Values from experiment

- AlMn2B2 (Cmmm, 10 atoms per cell, powder X-ray diffraction): volume of the conventional unit cell (experimental) 93.82 Å³
- K2Te (anti-fluorite, Fm-3m, Z = 4): volume of the conventional unit cell (experimental) 558.1 Å³
- YbNiGe2 (Immm, 32 atoms per cell, 293 K, diffraction): volume of the conventional unit cell (experimental) 543.4 Å³
- Zn3P2 (tetragonal, Zn3P2 type (D5_9), P42/nmc, Z = 8, single crystal, single-crystal X-ray diffraction): volume of the conventional unit cell (experimental) 755 Å³
- Y2Ru2O7 (pyrochlore, Fd-3m, 88 atoms per cell, neutron powder diffraction): volume of the conventional unit cell (experimental) 1043 Å³
- Fe3Al2(SiO4)3 (garnet, Ia-3d, 160 atoms per cell, synthetic, anhydrous): volume of the conventional unit cell (experimental) 1531 Å³
- NpN (NaCl type, Fm-3m, Z = 4): volume of the conventional unit cell (experimental) 116.9 Å³
- CuGaO2 (R-3m, hexagonal axes, Z = 3, powder): volume of the conventional unit cell (experimental) 131.2 Å³
- CeOs4P12 (Im-3, Z = 2, X-ray diffraction): volume of the conventional unit cell (experimental) 524.1 Å³
- YCo3 (R-3m, hexagonal axes, 36 atoms per cell, diffraction): volume of the conventional unit cell (experimental) 532.5 Å³
- GdBi2BrO4 (P4/mmm, Z = 1, diffraction): volume of the conventional unit cell (experimental) 139.2 Å³
- CrGaSe3 (Pnma, Z = 4, diffraction): volume of the conventional unit cell (experimental) 468.2 Å³
- CeO2 (Fm-3m, 12 atoms per cell, powder, minor phase in V-Ti-Cr-Fe alloy, XRD Rietveld refinement): volume of the conventional unit cell (experimental) 158.3 Å³
- Rb2LiAsO4 (Cmc21, Z = 4, diffraction): volume of the conventional unit cell (experimental) 540.2 Å³
- NiAg2O2 (C2/m, Z = 2, diffraction): volume of the conventional unit cell (experimental) 118.2 Å³
- WC (hexagonal, P-6m2, 2 atoms per cell, X-ray diffraction): volume of the conventional unit cell (experimental) 20.76 Å³
- NaZnH5C2P2O6 (P21/c, Z = 4, 293 K, diffraction): volume of the conventional unit cell (experimental) 736.9 Å³
- V3Hg (A15, Pm-3n, 8 atoms per cell): volume of the conventional unit cell (experimental) 120.6 Å³
- Rb (Im-3m, 2 atoms per cell): volume of the conventional unit cell (experimental) 186.2 Å³
- ZrN (cubic, Fm-3m, Z = 4, combustion-synthesized powder): volume of the conventional unit cell (experimental) 95.82 Å³
- C7H4 (R3c, hexagonal axes, Z = 18, 296 K, diffraction): volume of the conventional unit cell (experimental) 1853 Å³
- CH6O3N2 (Pbcn, Z = 4, diffraction): volume of the conventional unit cell (experimental) 417.7 Å³
- KEuPO4 (Pnma, 28 atoms per cell, diffraction): volume of the conventional unit cell (experimental) 394.7 Å³
- Eu4Ir (I41/amd, Z = 4, diffraction): volume of the conventional unit cell (experimental) 745.5 Å³
- In (tetragonal, I4/mmm, 2 atoms per cell): volume of the conventional unit cell (experimental) 52.33 Å³
- Ag3AsS4 (Pmn21, Z = 2, diffraction): volume of the conventional unit cell (experimental) 357.2 Å³
- La2Ni2Zn (Immm, 10 atoms per cell, single crystal, single-crystal diffraction): volume of the conventional unit cell (experimental) 205.8 Å³
- SrGd2Al2O7 (I4/mmm, Z = 2, X-ray diffraction): volume of the conventional unit cell (experimental) 272.3 Å³
- Cs2NaCoF6 (12L elpasolite, Cs2NaCrF6 type, R-3m, hexagonal axes, 60 atoms per cell): volume of the conventional unit cell (experimental) 1022 Å³
- MnS (rock salt, Fm-3m, 8 atoms per cell): volume of the conventional unit cell (experimental) 142.5 Å³
- CeCu2Sn2 (CaBe2Ge2 type, P4/nmm, 10 atoms per cell): volume of the conventional unit cell (experimental) 208 Å³
- C18H12N6O4Zn (C2, Z = 2, 293 K, diffraction): volume of the conventional unit cell (experimental) 883.9 Å³